- Sn2SrSb2As4 (space group P-3m1): DFT-PBEsol atomic volume 26.1 A^3/atom
- CoMnAs (space group F-43m): DFT-r2SCAN atomic volume 14.2 A^3/atom
- InPr2Te (space group R-3m): r2SCAN+rVV10 atomic volume 32.9 A^3/atom
- Zn2Ni3La (space group Cmmm): DFT-r2SCAN atomic volume 15.2 A^3/atom
- RuFePuU (space group F-43m): DFT-r2SCAN atomic volume 16.7 A^3/atom
- LaLiCl4 (space group I41/a): r2SCAN+rVV10 atomic volume 24.4 A^3/atom
- Sn3Pb4Si3 (space group Imm2): DFT-PBEsol atomic volume 32.2 A^3/atom
- Ga2PtCo (space group P4/mmm): DFT-r2SCAN atomic volume 13.3 A^3/atom
- Zn3Mg3Se5Te (space group P3m1): DFT-PBEsol atomic volume 25.2 A^3/atom
- SrBa3Sb2 (space group Immm): r2SCAN+rVV10 atomic volume 41.7 A^3/atom
- cubic ZrO2 (space group Fm-3m): HSEsol atomic volume 10.7 A^3/atom [observed: volume = 10.99 Å³/atom (diffraction)]
- PtLi8 (space group I4/mmm): PET-OMAD-S (machine-learned potential) atomic volume 16.7 A^3/atom
- VTaSi2As2 (space group P4mm): DFT-r2SCAN atomic volume 15.2 A^3/atom
- Co3NiSi8 (space group Pm-3m), +4.5% biaxial strain in the (110) plane: r2SCAN+rVV10 atomic volume 13.1 A^3/atom
- AlZnAu2Sc4 (space group R-3m): DFT-PBEsol atomic volume 18.8 A^3/atom
- CuGePS (space group R3m): DFT-r2SCAN atomic volume 18.7 A^3/atom
- AlCo2 (space group P63/mmc): DFT-PBEsol atomic volume 11.2 A^3/atom
- WRbBr6 (space group C2/c): r2SCAN+U+rVV10 atomic volume 30.9 A^3/atom
- ZrHfFr8Te8 (space group Amm2): DFT-r2SCAN atomic volume 54.1 A^3/atom
- MnHf2Te4 (space group C2/m): DFT-PBEsol atomic volume 24.8 A^3/atom
- Cr6SnSi (space group Pm-3): MACE-MPA-0 (machine-learned potential) atomic volume 12.4 A^3/atom
- BiRuLa3 (space group Pm): r2SCAN+rVV10 atomic volume 30.8 A^3/atom
- Na6MgS4 (space group P63mc): DFT-r2SCAN atomic volume 22.1 A^3/atom
- Ga4NP3 (space group P3m1), at 6 GPa: vdW-DF3-opt1 atomic volume 17.0 A^3/atom